formula	unit cell volume (experimental)
Ni3Sn2S2 (shandite, rhombohedral, R-3m, hexagonal axes, Z = 3, 293 K, hexagonal setting, powder XRD)	341.6 Å³, or 16.26 Å³ per atom
H11C4SNO3 (P21/c, 80 atoms per cell, 180 K, diffraction)	690.2 Å³, or 8.63 Å³ per atom
AgC6O3N3H4 (P-1, Z = 2, 153 K, diffraction)	344.1 Å³, or 10.12 Å³ per atom
NaH6C3NO4 (P21/c, 60 atoms per cell, 293 K, diffraction)	545 Å³, or 9.08 Å³ per atom
CaPSe3 (P21/c, 20 atoms per cell, diffraction)	498.1 Å³, or 24.90 Å³ per atom
NiBr2 (R-3m, hexagonal axes, 9 atoms per cell, diffraction)	218.7 Å³, or 24.30 Å³ per atom
KTiAsO5 (Pna21, 64 atoms per cell, diffraction)	932.8 Å³, or 14.57 Å³ per atom
Ba7GeB3ClO13 (Pbam, 100 atoms per cell, 296 K, diffraction)	1679 Å³, or 16.79 Å³ per atom
K2PtCl4 (P4/mmm, Z = 1, diffraction)	204.6 Å³, or 29.23 Å³ per atom
DyH9C4N2O8 (Pca21, Z = 4, 180 K, diffraction)	912.9 Å³, or 9.51 Å³ per atom
NpBe13 (NaZn13 type, Fm-3c, Z = 8)	1072 Å³, or 9.57 Å³ per atom
KPdPS4 (P42/mnm, Z = 4)	769 Å³, or 27.46 Å³ per atom
ZnPt3 (AuCu3 I type (L1_2), Pm-3m, 4 atoms per cell)	59 Å³, or 14.75 Å³ per atom
Ba4In6O13 (Iba2, 92 atoms per cell, diffraction)	1427 Å³, or 15.51 Å³ per atom
ZnO (rock salt, Fm-3m, 8 atoms per cell, 298 K, high-pressure phase, extrapolated to zero pressure, high-pressure X-ray diffraction)	77.85 Å³, or 9.73 Å³ per atom
BaTiO3 (Pm-3m, Z = 1, 298 K, diffraction)	65.71 Å³, or 13.14 Å³ per atom
NiMnSb (C1, F-43m, 12 atoms per cell)	205.4 Å³, or 17.11 Å³ per atom
ZrSiTe (P4/nmm, 6 atoms per cell)	130.2 Å³, or 21.70 Å³ per atom
NaGa4 (I4/mmm, Z = 2, diffraction)	201.7 Å³, or 20.17 Å³ per atom
EuPdGa3 (Cmcm, Z = 4, single crystal, single-crystal X-ray diffraction)	394.9 Å³, or 19.75 Å³ per atom
LaZn5 (Zn5Ca type, P6/mmm, 6 atoms per cell)	108 Å³, or 18.00 Å³ per atom
CdI2 (P-3m1, 3 atoms per cell)	106.7 Å³, or 35.58 Å³ per atom
Cr2CdO4 (spinel structure, Fd-3m, Z = 8)	629.4 Å³, or 11.24 Å³ per atom
InFeZn4O7 ((1,4)-type, P63/mmc, 26 atoms per cell)	310 Å³, or 11.92 Å³ per atom
CuAgS (Cmc21, 12 atoms per cell, 298 K, diffraction)	214 Å³, or 17.83 Å³ per atom
Hg2Br2 (β, Hg2Cl2 type, I4/mmm, Z = 2)	242.4 Å³, or 30.30 Å³ per atom
HgCl (calomel, I4/mmm, 8 atoms per cell, 299 K, X-ray diffraction)	218.8 Å³, or 27.35 Å³ per atom
Ni3In2S2 (R-3m, hexagonal axes, 21 atoms per cell, 293 K, X-ray diffraction)	338.8 Å³, or 16.14 Å³ per atom
N2 (α, Pa-3, Z = 4)	179.8 Å³, or 22.47 Å³ per atom
ReH4NO4 (I41/a, 40 atoms per cell, 120 K, diffraction)	448.2 Å³, or 11.21 Å³ per atom
Am (P63/mmc, 4 atoms per cell, diffraction)	117.6 Å³, or 29.40 Å³ per atom
YbCo2 (Fd-3m, 24 atoms per cell, powder X-ray diffraction)	360.2 Å³, or 15.01 Å³ per atom